{"compound": "CdHgZnSe3", "space_group": "Pmm2", "method": "PET-OMat-S (machine-learned potential)", "lowest ω_opt(Γ) (< 0 if imaginary) [cm⁻¹]": 23.68, "average lattice thermal conductivity at room temperature [W/(m·K)]": 1.514, "isotopically pure lattice thermal conductivity κ_pure at room temperature, averaged over x, y and z [W/(m·K)]": 1.523}
{"compound": "TbReCo", "space_group": "Imma", "method": "DFT-r2SCAN", "direction-averaged CLTE at room temperature (full QHA with r2SCAN) [×10⁻⁶ K⁻¹]": 8.5, "r²SCAN fraction of the positive part of CTE(300 K) compensated by modes with γi < 0 [%]": 0.00, "thermally induced film stress on silicon per unit temperature difference (from the r2SCAN expansion coefficient) [MPa/K]": 1.18}
{"compound": "CsLaCuO3", "space_group": "C2/m", "method": "DFT-HSE06", "calculated band gap [eV]": 3.0}
{"compound": "Ba2Pt3ZnSn4", "space_group": "P-4m2", "system": "119Sn Mössbauer spectroscopy", "method": "DFT-r2SCAN", "mean isomer shift δ with respect to CaSnO3 or SnO2 [mm/s]": 1.84}
{"compound": "SrPt2As2", "space_group": "Pbcn", "system": "temperature: 600, bands: hse06, carriers: electrons, doping: 19", "method": "AMSET without the carriers' screening of phonons (r2SCAN's bands fitted to HSE06's, with spin-orbit coupling)", "AMSET-calculated electron mobility μe at 600 K [cm²/(V s)]": 60, "electron mobility μe at 600 K along the second-highest-mobility axis (AMSET) [cm²/(V s)]": 55, "Fröhlich scattering fraction for electrons in the impurity-free crystal at 600 K [%]": 97, "intrinsic electron–polar-phonon scattering rate at 600 K [per ps]": 66.4, "electron mobility at n = 10¹⁹ cm⁻³ and 600 K (AMSET) [cm²/(V s)]": 53, "n-type electrical conductivity from AMSET at a carrier density of 10¹⁹ cm⁻³ and T = 600 K [S/cm]": 85}
{"compound": "V8N", "space_group": "P42/mnm", "system": "dilute Hf solute on V's site", "method": "DFT-r2SCAN", "solution energy at the solubility limit [eV]": 1.05, "volume change ΔV [Å³ per solute atom]": 8.0}
{"compound": "C16H28N2O4", "space_group": "P-1", "method": "r2SCAN+rVV10", "single-crystal elastic constant C11 [GPa]": 15.1, "single-crystal elastic constant C12 [GPa]": 10.3, "single-crystal elastic constant C13 [GPa]": 10.0, "single-crystal elastic constant C22 [GPa]": 27.6, "single-crystal elastic constant C23 [GPa]": 6.6, "single-crystal elastic constant C33 [GPa]": 16.9}
{"compound": "L12 NbIr3", "system": "[111] axis strained uniaxially by +3%", "method": "DFT-PBEsol", "volume [Å^3/atom]": 15, "lab value": "unstrained NbIr3 (Pm-3m): volume = 14.72 Å³/atom (diffraction)"}
{"compound": "Fr2SnI4", "space_group": "I4/mmm", "method": "DFT-r2SCAN", "ΔHf [eV/atom]": -1.4}
{"compound": "Mg6GeO8", "space_group": "Fm-3m", "system": "600 K", "method": "DFT-r2SCAN", "lattice component of thermal conductivity (κl) [W/(m·K)]": 7.1, "isotopically pure lattice thermal conductivity [W/(m·K)]": 7.2, "lattice thermal conductivity κL for 100 nm grains [W/(m·K)]": 5.5, "lattice thermal diffusivity [mm²/s]": 1.8, "isochoric volumetric heat capacity [MJ/(m³ K)]": 3.86, "heat-capacity-weighted anharmonic phonon linewidth as a percentage of frequency": 2.7}
{"compound": "Sr2MgCrN4", "space_group": "Pmmn", "method": "DFT-r2SCAN", "frequency of the most intense IR-active phonon [cm⁻¹]": 710, "intensity of the strongest IR band [km/mol]": 2473, "total infrared intensity [km/mol]": 8655, "highest polar LO phonon frequency [cm⁻¹]": 951}
{"compound": "KTl2CuCl5", "space_group": "I4cm", "method": "r2SCAN+U+rVV10", "ΔHf [eV/atom]": -1.2}
{"compound": "La2FeGe2", "space_group": "C2/m", "method": "DFT-r2SCAN", "G [GPa]": 39.0, "Young modulus [GPa]": 97.6, "Poisson ratio (ν)": 0.25, "ρ [g/cc]": 6.65, "bulk modulus of elasticity [GPa]": 65.2, "elastic anisotropy index Aᵁ": 0.37}
{"compound": "CaIn", "space_group": "I4/mmm", "method": "DFT-r2SCAN", "average on-site harmonic force constant for calcium [N/m]": 56, "average on-site harmonic force constant for indium [N/m]": 52}
{"compound": "Ta8Co", "space_group": "I4/mmm", "method": "EAM (force field)", "volume [Å^3/atom]": 17}
{"compound": "TaSeAt", "space_group": "F-43m", "method": "r2SCAN+rVV10", "EFG tensor eigenvalue Vzz for Ta [×10²¹ V/m²]": 5.07, "electric field gradient asymmetry η at the tantalum nucleus": 0.38, "Ta NQCC (absolute value) [MHz]": 389, "Ta NQR frequency ν_NQR (highest line) [MHz]": 82.1, "EFG tensor eigenvalue Vzz for Se [×10²¹ V/m²]": 2.26, "electric field gradient asymmetry η at the selenium nucleus": 0.15}
{"compound": "Ba2Sn3O8", "space_group": "C2/m", "system": "+1.5% (001) biaxial strain, out-of-plane dimension fixed", "method": "DFT-HSE06", "calculated band gap [eV]": 3.8}
{"compound": "Ba2NdMoO6", "space_group": "C2/m", "method": "r2SCAN+U", "Mo NQCC (absolute value) [MHz]": 3.77, "Mo NQR frequency ν_NQR (highest line) [MHz]": 1.12}
{"compound": "zincblende MgTe", "method": "HSEsol", "magnetic moment per atom [μB/atom]": 0.0}
{"compound": "(110)-oriented V5Ge3 surface", "space_group": "I4/mcm", "system": "terminated by half a plane of Ge, with 2 V beneath", "method": "DFT-r2SCAN", "average surface stress (fxx + fyy)/2 (positive in tension) [N/m]": 2.1}
{"compound": "Cu(001)/Mg-terminated KMgF3(001) interface", "method": "r2SCAN+rVV10", "remark": "this method failed a lab check: a work of adhesion's change between two substrates", "ideal work of separation [J/m2]": 0.500, "Wad (capped at 2γ_metal) [J/m2]": 0.500, "Young–Dupré contact angle [°]": 139}
{"compound": "Si2Te2I", "space_group": "P-1", "method": "r2SCAN+rVV10", "volume [Å^3/atom]": 35}
{"compound": "TaSbO4", "space_group": "Pnna", "system": "electrons", "method": "HSE06+SOC", "largest ratio of power factor to scattering time at room temperature [×10¹⁰ W/(m K² s)]": 15, "largest ratio of power factor to scattering time at 600 K [×10¹⁰ W/(m K² s)]": 35, "largest ratio of power factor to scattering time at 900 K [×10¹⁰ W/(m K² s)]": 48}
{"compound": "LaAs5", "space_group": "P21/m", "method": "r2SCAN shifted to the HSE06 gap", "calculated energy difference ΔE (absorption onset minus band gap) [eV]": 0.42, "photon energy at which the direct absorption coefficient reaches 10 μm⁻¹ [eV]": 1.34, "optical absorption coefficient for vertical transitions at a wavelength of 589 nm [per μm]": 26, "photovoltaic efficiency limit of a 0.5 μm film from direct optical transitions [%]": 9.5}